{"formula": "LaBi2Sb", "sg": "No. 123", "xc": "r²SCAN+rVV10", "ρλ product along the least favorable axis [×10⁻¹⁶ Ω m²]": 11.2}
{"formula": "Cu3Sc3SeS5", "sg": "P31m", "case": "on the lattice of Cu3Al3SeS5", "xc": "DFT-PBEsol", "minimum optical phonon frequency ω_min at the Γ point (imaginary modes negative) [1/cm]": -43.34}
{"formula": "Fr2LiPuI6", "sg": "No. 225", "xc": "DFT-HSE06", "computed Eg (direct) [eV]": 2.97}
{"formula": "CaPtIn2", "sg": "No. 63", "xc": "DFT-r2SCAN", "electron-phonon coupling strength": 0.31, "relative contribution of the three lowest phonon branches to λ [%]": 27, "critical temperature for superconductivity [K]": 0.00, "Tc^aniso [K]": 0.00, "Sommerfeld constant γ including the electron-phonon factor (1 + λ) [mJ/(K² mol of formula units)]": 4.9, "DOS at EF summed over both spin channels [per eV per atom]": 0.39}
{"formula": "Ti2N(110)/Ba2HfS4(110) stack", "xc": "r²SCAN+rVV10", "remark": "this method failed a lab check: work of separation", "work of separation [J/m2]": 1.91}
{"formula": "K4SnO4", "sg": "P-1", "case": "(101) surface, ending in K over K and O", "xc": "DFT-r2SCAN", "E_surf [J/m2]": 0.36}
{"formula": "BaFeN2", "sg": "No. 64", "case": "(110) facet, BaN-terminated, with N beneath, from the bulk band edges", "xc": "DFT-r2SCAN", "surface electron affinity (EA) [eV]": 2.63}
{"formula": "SrY2O4", "sg": "Pnma", "xc": "DFT-r2SCAN", "direction-averaged coefficient of linear thermal expansion (CLTE) at 300 K [10⁻⁶/K]": 10.3, "linear thermal expansivity α averaged over the range 300–1000 K [10⁻⁶/K]": 11.4, "αL (full QHA, 300 K) [10⁻⁶/K]": 10.8, "average Gruneisen parameter at 300 K": 1.52, "thermal pressure coefficient at 300 K [MPa/K]": 3.6, "zero-point volume expansion [% of volume]": 0.65, "lab value": "linear thermal expansion coefficient 10.9 10⁻⁶/K (300 to 1273 K, high-temperature powder XRD)"}
{"formula": "LiBO2", "sg": "No. 122", "case": "v_{Li} center", "xc": "DFT-HSE06", "(0/-) defect level above the top of the valence band [eV]": 0.98, "(0/-) defect level below the bottom of the conduction band [eV]": 8.23}
{"formula": "NiScF5", "sg": "No. 15", "case": "300 K", "xc": "r²SCAN+U", "intragrain lattice thermal conductivity along a for a grain size of 100 nm [W/m·K]": 4.6, "lattice thermal conductivity κL of an individual 100 nm crystallite along the b axis [W/m·K]": 2.5, "κL ∥ c (within one 100 nm grain) [W/m·K]": 2.6}
{"formula": "Rh5Ge4", "sg": "No. 146", "xc": "DFT-PBEsol", "density [g/cm^3]": 10.13, "E_hull (compound itself excluded from the hull) [meV/atom]": 131, "total DOS at the Fermi energy [per eV per atom]": 0.56}
{"formula": "Mg3BN3", "sg": "No. 123", "case": "at a pressure of 4 GPa", "xc": "DFT-r2SCAN", "mean atomic volume [Å³ per atom]": 10.3, "lab value": "Mg3BN3 (P63/mmc) at ambient pressure: volume 12.46 Å³/atom (diffraction)"}
{"formula": "NaScCl4", "sg": "No. 60", "xc": "r²SCAN+rVV10", "number of 3d electrons per scandium atom in filled states": 1.5, "number of 3p electrons per chlorine atom in filled states": 5.5, "VBM-referenced center of mass of the occupied Cl 3p partial DOS [eV]": -1.37}
{"formula": "Pa-3 MgTe2(100) on P21/c TaON(100)", "xc": "r²SCAN+rVV10 with HSE06 band edges", "VBO (MgTe2 relative to TaON) [eV]": 2.16, "CBO (MgTe2 relative to TaON) [eV]": 0.825}
{"formula": "PtCu3", "sg": "Pm-3m", "case": "-1% biaxial strain in the (110) plane", "xc": "DFT-r2SCAN", "density [g/cm^3]": 12.93, "mean nearest-neighbour distance [Å]": 2.579, "shortest Pt–neighbor distance in the first coordination shell [Å]": 2.579, "longest Pt bond length in the first coordination shell [Å]": 2.633, "εzz (z normal to the (110) plane) [%]": 1.053}
{"formula": "LiBiCdF6", "sg": "P-31c", "xc": "DFT-r2SCAN", "mean atomic volume [Å³ per atom]": 14.1}
{"formula": "La2Ti2O7", "sg": "No. 36", "xc": "DFT-r2SCAN", "maximum thickness-shear electromechanical coupling coefficient k² [%]": 16.9, "maximum effective transverse piezoelectric coefficient e31,f [C/m2]": 4.00, "energy-harvesting figure of merit FOM_max [GPa]": 29.6}
{"formula": "Mo3B2(201)/AlSb(110) stack", "xc": "r²SCAN+rVV10", "remark": "this method failed a lab check: work of separation", "work of separation [J/m2]": 2.12}
{"formula": "Ag2BiScSe4", "sg": "No. 10", "xc": "DFT-r2SCAN", "mean atoms-in-molecules (AIM) charge on Ag [e]": 0.44, "mean atoms-in-molecules (AIM) charge on Bi [e]": 1.14, "mean atoms-in-molecules (AIM) charge on Sc [e]": 1.81, "mean atoms-in-molecules (AIM) charge on Se [e]": -0.96}
{"formula": "Ti2InP", "sg": "No. 194", "xc": "DFT-r2SCAN", "remark": "without LO-TO splitting", "ω_max(Γ) [1/cm]": 427}
{"formula": "baddeleyite (ZrO2)", "case": "Ga_{Zr}–Al_{Zr} complex", "xc": "PBE0", "remark": "the host may rearrange around Al_Zr–Ga_Zr(+2); the host may rearrange around Al_Zr(+1); the host may rearrange around Ga_Zr(+1)", "pairing energy (Al_{Zr}⁺ + Ga_{Zr}⁺ ⇌ (Al_{Zr}-Ga_{Zr})²⁺, positive means attraction) [eV]": 1.64}
{"formula": "Ta3VMo2", "sg": "No. 123", "xc": "DFT-r2SCAN", "unscreened Drude ħω_p [eV]": 4.76, "minimum unscreened plasma energy over polarizations [eV]": 3.55, "lowest plasmon excitation energy [eV]": 11.08, "plasmonic quality factor −ε1/ε2 at 633 nm": 0.05, "percentage of solar radiation absorbed by an opaque slab [%]": 36, "fraction of daylight transmitted by a 10-nm-thick film [%]": 24}
{"formula": "rock-salt PbTe", "sg": "No. 225", "case": "Te_{Pb} center, at the defect's most favorable μ limit", "xc": "r²SCAN+rVV10 with HSE06 band edges", "remark": "further charges may be stable", "midgap formation energy [eV]": 1.05}
{"formula": "Ta2W2Ti", "sg": "No. 107", "xc": "EAM (force field)", "GH [GPa]": 89.40, "isotropic Young's modulus in the Voigt–Reuss–Hill (VRH) scheme [GPa]": 234.5, "elastic modulus C11 [GPa]": 298.8, "elastic modulus C12 [GPa]": 165.7, "elastic modulus C13 [GPa]": 164.6, "elastic modulus C33 [GPa]": 278.5}